Calculated properties

When the Cu_Pd defect (12-fold site) in La3Pd5Si in No. 12 (1 out of 20) is calculated with HSE (remark: doubtful: it includes the strain energy of another functional's geometry), the substitution energy E_sub is 1.3 eV.
We ran r2SCAN+U on YTiO3 in No. 9 (for T = 600 K) and found that its percentage ratio of third-order to harmonic forces under classical thermal sampling is 22, its 4ph percentage of the scattering rate of heat-carrying modes is 8 and its percentage of lattice thermal conductivity from wave-like tunnelling is 30.
We ran HSE on the V_Ir^{0} defect in Ir3Si7 in No. 229 (40-site supercell) and found that its computed E_gap (HOMO-LUMO) is 0.000 eV.
When MgMn4Si8O22 in No. 2 is calculated with r2SCAN+U, the valence-band hole effective mass at an angle of 9° to c is 50 m_0.
We ran PET-OMAD-S (machine-learned potential) on ilmenite CdSnO3 in R-3 and found that its wavenumber of the lowest-lying optical phonon at the Brillouin zone centre (negative if imaginary) is 100.8 cm⁻¹, its lattice thermal conductivity at 300 K, averaged over x, y and z is 6.491 W/mK, its κ_lat ⊥ c at 300 K is 7.122 W/mK, its c-axis lattice thermal conductivity at 300 K is 5.228 W/mK and its isotopically pure lattice thermal conductivity κ_pure at 300 K, averaged over x, y and z is 6.581 W/mK.
When orthorhombic OsB2 in Pmmn is calculated with AM05, the cell volume per atom is 9 Å³/atom. In the lab, it shows a volume of 9.14 Å³/atom (diffraction).
We ran r²SCAN on CDO-type zeolite silica in No. 63 and found that its Bader volume averaged over Si sites is 2.7 Å³ and its Bader volume averaged over O sites is 18.6 Å³.
We ran GGA-PBEsol on Cr2N (dichromium nitride) in No. 162 and found that its cell volume per atom is 9 Å³/atom. Measurements on it find a volume of 9.97 Å³/atom (diffraction).
We ran r²SCAN on Cu2CrVO4 in No. 10 and found that its elastic shear modulus is 54 GPa and its Young's modulus of elasticity is 147 GPa.
When InSbS3 in No. 62 is calculated with r2SCAN and r2SCAN+rVV10, the largest ωLO among the polar modes is 324 cm⁻¹.
We ran r2SCAN+rVV10 on C10H12N4O3 in No. 4 and found that its CBM effective mass is 6.70 m_0.
When RbU2O5F in No. 123 is calculated with r2SCAN+U, the EFG Vzz (Rb) is -0.32 ×10²¹ V/m², the EFG asymmetry parameter η at the Rb site is 0.00, the magnitude of e²qQ/h at the Rb site is 1.02 MHz, the highest nuclear quadrupole resonance frequency of rubidium is 0.509 MHz, the EFG Vzz (F) is 5.87 ×10²¹ V/m² and the EFG asymmetry parameter η at the F site is 0.00.
We ran r2SCAN+rVV10 on Cs3Tl3SrBr8 in R-3m and found that its energy above the ground-state hull is 56 meV atom⁻¹, its E_coh is 3.19 eV per atom, its calculated density is 4.46 g/cm^3 and its formation energy per atom including spin-orbit coupling is -1.606 eV per atom.
When C14H11Cl2NO in No. 2 is calculated with r2SCAN+rVV10, the EFG Vzz (O) is -17.1 ×10²¹ V/m², the EFG asymmetry parameter η at the O site is 0.20, the magnitude of e²qQ/h at the O site is 10.6 MHz, the highest nuclear quadrupole resonance frequency of oxygen is 3.15 MHz, the EFG Vzz (N) is -10.4 ×10²¹ V/m² and the EFG asymmetry parameter η at the N site is 0.21.
We ran r²SCAN on LiPtF6 in No. 148 and found that its unscreened plasma frequency is 0.79 eV, its Fermi-surface rms average of vF is 0.74 ×10⁵ m/s, its ρλ is 64.4 ×10⁻¹⁶ Ω m², its ωp,min is 0.76 eV, its highest plasma frequency ωp in any direction is 0.84 eV and its figure of merit ρλ along the optimal transport axis is 56.1 ×10⁻¹⁶ Ω m².
We ran r2SCAN+rVV10 on Tl2SrBe2F8 in C2 and found that its shortest Be–F distance is 1.54 Å, its shortest Sr–F distance is 2.49 Å and its shortest Tl–F distance is 2.63 Å.
When Lu2SnAt2 in No. 166 is calculated with r2SCAN+rVV10, the EFG Vzz (At) is 0.43 ×10²¹ V/m² and the EFG asymmetry parameter η at the At site is 0.00.
We ran OFR2 on SrPt2Zn3 in C2/m and found that its density of electronic states g(E) within roughly 0.4 eV on either side of the Fermi level is 0.359 states/eV per atom.
We ran r2SCAN+rVV10 shifted to the HSE06 gap on SrTeSe2 in No. 6 and found that its principal index of refraction at λ = 589 nm with vibration direction 31° from c is 2.89, its 589 nm refractive index along an indicatrix axis inclined at 37° to a is 3.59 and its refractive index along the b axis at 589 nm is 4.27.
We ran r2SCAN+rVV10 on C16H12FIO2S in No. 2 and found that its CBM effective mass is 9.90 m_0.
When CsHF2 in P63/mmc is calculated with r²SCAN, the enthalpy of formation is -2.4 eV per atom. When CsHF2 (I4/mcm) is measured, the formation enthalpy is -904.2 kJ/mol, or -2.343 eV/atom (298 K).
When holes in Mg2Ga2Se5 in P-3m1 is calculated with HSE06 + SOC, the S at carrier concentration 1e+18 cm⁻³ and T = 900 K is 662 uV/K, the S at carrier concentration 1e+19 cm⁻³ and T = 900 K is 468 uV/K, the S at carrier concentration 1e+20 cm⁻³ and T = 900 K is 283 uV/K and the S at carrier concentration 1e+21 cm⁻³ and T = 900 K is 139 uV/K.
When La2NiMnO6 in P21/c (at 300 K) is calculated with r2SCAN+U, the lattice contribution to the thermal conductivity is 4.0 W/mK, the lattice thermal conductivity κ_pure of isotopically pure material is 4.0 W/mK, the κL at 100 nm grain size is 3.0 W/mK, the lattice component of thermal diffusivity is 1.4 mm²/s, the heat capacity at constant volume (Cv) is 2.83 MJ/(m³ K) and the heat-capacity-weighted anharmonic linewidth-to-frequency ratio in percent is 2.4.
We ran r²SCAN on Na4Cr3VSe8 in R-3m and found that its enthalpy of formation is -1.1 eV per atom.